- boron subphosphide in Cmce: DFT (r2SCAN) incompressibility 192 GPa [experimental value: B6P (rhombohedral, alpha-boron related, R-3m): bulk modulus = 192 GPa (powder, 300 K, synchrotron X-ray diffraction in diamond anvil cell)]
- Ni3Si2 (nickel silicide) in Cmcm, (130) surface, non-spin-polarized: DFT (r2SCAN) γ_surf 1.5 J m-2
- BaYNiSe3 (barium yttrium nickel selenide) in Cmcm: r²SCAN+rVV10 orbital-resolved DOS at EF for Ba 5d (eV⁻¹ per Ba atom) 0.029, orbital-resolved DOS at EF for Y 4d (eV⁻¹ per Y atom) 0.095, orbital-resolved DOS at EF for Ni 3d (eV⁻¹ per Ni atom) 0.95, orbital-resolved DOS at EF for Se 4p (eV⁻¹ per Se atom) 0.067
- lithium orthomolybdate in R-3, hole transport: HSE06 + spin-orbit coupling (remark: The holes are so heavy that they may hop rather than move in bands, which the calculation assumes) thermoelectric power (TEP) at 600 K with doping of 1e+18 per cubic centimetre 797 μV/K, thermoelectric power (TEP) at 600 K with doping of 1e+19 per cubic centimetre 598 μV/K, thermoelectric power (TEP) at 600 K with doping of 1e+20 per cubic centimetre 400 μV/K, thermoelectric power (TEP) at 600 K with doping of 1e+21 per cubic centimetre 199 μV/K
- a-HfSiO4 with a crystalline W3TiN4 metal gate, with 7 O/nm² at the interface: r²SCAN with HSE06 band edges (remark: a learned potential made the glass; doubtful) p-type SBH 3.001 eV
- Zr3BaO4F6 in Fm-3m: DFT (r2SCAN) rms vibrational amplitude of barium along a single axis at T = 0 K 0.036 Å, rms vibrational amplitude of zirconium along a single axis at T = 0 K 0.031 Å, rms vibrational amplitude of oxygen along a single axis at T = 0 K 0.050 Å, rms vibrational amplitude of fluorine along a single axis at T = 0 K 0.060 Å
- CrSiO3 in Pmma: DFT (r2SCAN) (remark: not the ground state) max. atomic spin moment ms 3.695 Bohr magnetons
- GeAs4Se4 in P-3m1: r²SCAN+D4 T_vis (daylight, 10 nm thick film) 9 %, bandwidth of hyperbolic dispersion 0.00 eV, CIE 1976 a,b chroma 2, CIE L* 83, CIELAB red–green component -1, CIE b* -2
- Fm-3m ScS(100) on Fm-3m MgS(100): r²SCAN+rVV10 shortest interatomic distance across the interface 2.59 Å, dipole potential step across the interface 0.119 eV
- Cs6OCl4 in R-3c, hole transport: r²SCAN + spin-orbit coupling (remark: The holes are so heavy that they may hop rather than move in bands, which the calculation assumes) thermoelectric power (TEP) at 600 K with doping of 1e+18 per cubic centimetre 817 μV/K, thermoelectric power (TEP) at 600 K with doping of 1e+19 per cubic centimetre 618 μV/K, thermoelectric power (TEP) at 600 K with doping of 1e+20 per cubic centimetre 419 μV/K, thermoelectric power (TEP) at 600 K with doping of 1e+21 per cubic centimetre 216 μV/K
- Y3RhIn2Al3 in P-62m: DFT (r2SCAN) incompressibility 84 GPa
- Zr-Ti-Pd compound Zr6TiPd in I4/mmm: DFT (r2SCAN) d ln μ/d ln V of the magnetic moment μ 1.23, bulk modulus (K) 99.6 GPa